First-principles data

We ran r²SCAN+rVV10 on intermetallic CsRb5Bi2 (P3m1, No. 156) and found that its shortest Rb–Bi bond length is 3.71 Å, its shortest Cs–Rb bond length is 3.80 Å and its closest Rb–Rb contact distance is 3.83 Å.
We ran r²SCAN+rVV10 with HSE06 band edges on a H interstitial defect (H_i) in Cu1 Ge1 In1 Se4 (I-4, No. 82) and found that its (+/-) transition level above the valence band is 1.17 eV and its (+/-) transition level below the conduction band is 0.56 eV.
When the niobium 3d core state in B-Nb2O5 (C2/c, No. 15) (reference: niobium, in space group 229) is calculated with r2SCAN, the BE relative to the VBM is 204.62 eV, the ΔBE is 2.32 eV, the initial-state core-level shift is 0.64 eV and the BE shift due to core-hole screening is 1.67 eV.
We ran r²SCAN+SOC on the hafnium cobalt silicide Hf3Co2Si3 (Cmcm, No. 63) and found that its local orbital moment on Co for spin quantisation along the c axis is 0.049 μB and its orbital moment μL of Co for spins parallel to the a axis is 0.053 μB.
When CsNa(BH4)2 (R-3m) is calculated with r2SCAN, the ⟨V_Bader⟩(Cs) is 37.7 Å^3, the ⟨V_Bader⟩(Na) is 9.8 Å^3, the ⟨V_Bader⟩(B) is 3.8 Å^3 and the ⟨V_Bader⟩(H) is 11.1 Å^3.
When Mn3FeNi4 (P4/mmm) is calculated with rVV10, the net spin moment is 2.0 μ_B/atom.
When the platinum sulfide Pt2S3 (R-3m, No. 166) is calculated with r²SCAN+rVV10, the E_form is -0.4 eV atom⁻¹.
When C11H10Cl2N2NiO (P-1, No. 2) is calculated with r²SCAN+rVV10, the principal component of the electric field gradient at the nickel site is 9.55 ×10²¹ V/m², the quadrupole asymmetry parameter for nickel is 0.18, the magnitude of the Ni quadrupole coupling constant is 37.4 MHz, the highest Ni NQR frequency is 18.8 MHz, the principal component of the electric field gradient at the oxygen site is 13.3 ×10²¹ V/m² and the quadrupole asymmetry parameter for oxygen is 0.10.
We ran r2SCAN on intermetallic VW2Cr (Fm-3m, No. 225) and found that its absorption cross section per unit volume of a small sphere in water from 400 to 700 nm is 9.7 μm²/μm³ and its absorption cross section per unit volume of a small sphere in water from 700 to 1350 nm is 4.2 μm²/μm³.
We ran r2SCAN on HfGeO4 (Cmmm) (at 10 GPa) and found that its longest Ge–neighbour distance in the first coordination sphere is 1.931 Å and its ΔV/V0 is -3.758 %.
We ran r2SCAN on wurtzite ZnS and found that its static relative permittivity is 8. Experimentally, ZnS (F-43m) has a static permittivity of 8.9 (300 K, oscillator fit to infrared reflectivity).
We ran r2SCAN on the nickel palladium phosphide Ni8PdP2 (P-1, No. 2) and found that its imaginary part of the dielectric constant due to interband transitions at 0.5 eV is 111, its imaginary part of the dielectric constant due to interband transitions at 0.75 eV is 67, its imaginary part of the dielectric constant due to interband transitions at 1 eV is 46, its imaginary part of the dielectric constant due to interband transitions at 1.25 eV is 33, its imaginary part of the dielectric constant due to interband transitions at 1.5 eV is 25 and its imaginary part of the dielectric constant due to interband transitions at 2 eV is 18.
We ran HSE06 on an intermetallic RuFeRhGa(110) slab (F-43m, No. 216) (d_slab = 4.2 Å) and found that its DOS near EF (about ±0.2 eV) is 0.338 states/eV per atom, its spin polarisation of the electronic states near the Fermi level is -30.95 % and its largest atomic spin magnetic moment is 3.520 μB.
We ran r²SCAN+rVV10 on Cd1 Ga1 S1 Sb1 (R3m, No. 160) (600 K) and found that its median mean free path of heat carriers is 59 nm, its median speed of heat-carrying phonons is 2.1 km s⁻¹ and its median τph (heat carriers) is 26 ps.
When the bismuth oxide Bi2O3 (R-3c, No. 167) is calculated with r²SCANh, the calculated band gap is 3.3 eV. Experiment gives Bi2O3 (α, monoclinic, P21/c) a band gap of 2.8 eV.
When the sodium aluminum gallium fluoride Na4AlGaF10 (C2/m, No. 12) is calculated with AM05 (remark: doubtful: it includes the strain energy of another functional's geometry), the energy relative to the composition-weighted average of Na2AlF5 and Na2GaF5 in their Immm forms is 2.115 meV atom⁻¹.
When the titanium niobium ruthenium boride TiNb2Ru5B2 (P4/mbm, No. 127) is calculated with r2SCAN, the bulk elastic modulus is 279 GPa.
When intermetallic Mo5IrAl2 (P-4m2, No. 115) is calculated with PBEsol, the resistivity ρ at 300 K is 29 μΩ·cm.
When holes in the valence band of zirconium palladium bismuth antimonide Zr3Pd4Bi2Sb2 (I-42m, No. 121) is calculated with r²SCAN+SOC (remark: The undoped crystal's own electrons and holes change the coefficient by 10 μV/K or more up to 10¹⁸ per cm³ at 600 K and up to 10¹⁹ at 900 K, and the second set's often at heavier doping and lower temperature too. Those values, of which some even have their sign reversed, hang on the gap, and on giving electrons and holes the same relaxation time. HSE06 gives these bands a gap of 0.78 eV), the peak relaxation-time-normalized power factor at 300 K with S at least 100 μV K⁻¹ in absolute value is 16 ×10¹⁰ W/(m K² s).
We ran r2SCAN on the calcium scandium germanide CaScGe2 (Amm2, No. 38) and found that its closest Ge–Ge contact distance is 2.58 Å, its shortest Ca–Ge bond length is 2.88 Å and its shortest Sc–Ge bond length is 2.91 Å.
When the cesium cadmium manganese bromide Cs2CdMnBr6 (R-3m, No. 166) is calculated with r²SCAN+U+rVV10, the largest spin magnetic moment in an atom-centered sphere is 4.56 μB.
When Na2CeNpCl8 (P-1) is calculated with r²SCAN+U shifted to the HSE06 gap, the refractive index at 589 nm for light polarized at 39° to a is 1.63, the real part of the refractive index at 589 nm with the electric field 48° off the b axis is 1.69 and the n(589 nm) at 26° from c is 1.71.
When intermetallic Zr4AgAu (P4/mmm, No. 123) is calculated with r2SCAN, the bulk elastic modulus is 117 GPa.
We ran r²SCAN shifted to the HSE06 gap on Li2Sn(OH)6 (P21/c) and found that its refractive index in the long-wavelength limit is 1.59, its ε_inf is 2.54, its refractive index n (λ = 589 nm) is 1.61, its optical anisotropy Δn in the long-wavelength limit is 0.013, its double refraction for 589 nm light is 0.014 and its Abbe number Vd is 62.